First-principles data

Task: estimate the RPBE result for KN2NaO4 (No. 12) (compare: mixture).
Answer: volume in RPBE 18.27 Å³ per atom and formation energy in RPBE -0.818 eV per atom

Task: estimate the r²SCAN+rVV10 result for Bi2O6W (No. 121).
Answer: energy of formation -1.73 eV per atom
As measured, Bi2O6W (Pca21) has a formation enthalpy of -1441 kJ/mol (oxide-melt solution calorimetry).

Q: What does MACE-MPA-0 (machine-learned potential) give for VTaNbC3 (I4mm)?
A: The lowest optical phonon at the zone centre (negative if imaginary) is 126.5 cm⁻¹.

Q: What does r2SCAN meta-GGA give for CsO2Tl (No. 12)?
A: The density is 6.10 g/cm³.